We ran PET-OMat-S (machine-learned potential) on zinc-blende BeS and found that its mean atomic volume is 14.5 A^3/atom. When trigonal TiSc (P-3m1) (2 + 2 superlattice) is calculated with LDA, the mean atomic volume is 19.0 A^3/atom. We ran r2SCAN on Zr2W4Zn3C3 (C2/c) and found that its mean atomic volume is 13.9 A^3/atom. We ran r2SCAN on MgAg2SiSe4 (I-42m) (-3% uniaxial strain along [001]) and found that its mean atomic volume is 25.0 A^3/atom. When β-GaS (-1.5% uniaxial strain along [11-20]) is calculated with r²SCAN+D3(BJ), the mean atomic volume is 21.3 A^3/atom. As measured, unstrained GaS (P63/mmc) has a volume of 21.57 Å³/atom (diffraction). When trigonal Co9Fe2InN3 (P-3m1) is calculated with r2SCAN, the mean atomic volume is 10.6 A^3/atom. We ran r²SCAN+rVV10 on monoclinic C7H13N3O5 (P2_1) and found that its mean atomic volume is 8.2 A^3/atom. When hexagonal Ga2PdPtTi2 (P-6m2) (at 16 GPa) is calculated with WC, the mean atomic volume is 13.8 A^3/atom.